DFT results

| Formula | Symmetry | Case | experimental value | Functional | Remark | Result |
|---|---|---|---|---|---|---|
| CdZn3Se4 | Amm2 | (100) surface, ending in CdZnSe2 over Zn2Se2, from the bulk band edges | - | r2SCAN+rVV10 | - | surface electron affinity (EA) 4.34 eV |
| SrCu2Sn2 intermetallic | C2/m | - | - | BLYP | - | density of states within about 0.2 eV of the Fermi energy 0.462 states/eV per atom |
| zircon-type ScVO4 | I41/amd | Te substituting for V, 1 in 8 | undoped ScVO4 (I41/amd): optical gap = 3.49 eV (77 K, lowest band of the luminescence excitation spectrum) | TASK | - | calculated max. energy gap near EF 2.509 eV; calculated highest occupied to lowest unoccupied eigenvalue gap 0.971 eV |
| AlAgGeS4 | I-4 | - | - | PBEsol | doubtful: it relaxed to a cell whose proportions differ from the given one's by over 8% | median energy of optical transitions 5.613 eV |
| La2IrAgGa | P21/m | - | - | r2SCAN | - | NN Ir–Ga separation 2.48 Å; NN Ag–Ga separation 2.69 Å; NN La–Ir separation 2.94 Å |
| erbium cadmium neptunium oxide ErCdNpO6 | P42nm | - | - | HSE06 | 4f levels left out | calculated lowest direct bandgap 2.98 eV; calculated band gap including spin-orbit coupling 2.52 eV; calculated minimum vertical band gap in the presence of SOC 2.53 eV |
| potassium dichloroiodate(I) | P63/mmc | (11-20) face, 5.0 Å thin film | - | LDA | - | γ_surf 0.16 J/m² |
| CaAl2Te4 | P4/nbm | at 600 K | - | r2SCAN+rVV10 | - | lattice thermal conductivity 0.91 W/(m·K); isotopically pure lattice thermal conductivity 0.92 W/(m·K); lattice contribution to the thermal conductivity with 100 nm grains 0.76 W/(m·K); lattice thermal diffusivity 0.70 mm²/s; CV 1.30 MJ/(m³ K); heat-capacity-weighted anharmonic linewidth-to-frequency ratio in percent 5.6 |
| gallium aluminum antimonide GaAl2Sb3 | Cc | - | - | r2SCAN+rVV10 | without LO-TO splitting | highest optical phonon frequency at Γ 324 1/cm |
| Pd9Mg2Zn | P-3m1 | - | - | r2SCAN-L | - | density of states within about 0.4 eV of the Fermi energy 0.850 states/eV per atom; mixing energy relative to Pd3Zn and Pd3Mg in the Pm-3m structure 1.470 meV per atom |
| a-Hf33.33O66.67 (at.%) | - | strontium replacing hafnium (SrHf) | - | HSE06 | this method missed its lab check; a learned potential made the glass | σ of the vertical level E − EV over sites, q = -1 → -2 0.28 eV |
| antiferroelectric orthorhombic lead hafnate | - | - | - | r2SCAN | - | net spin moment 0.00 μB per atom |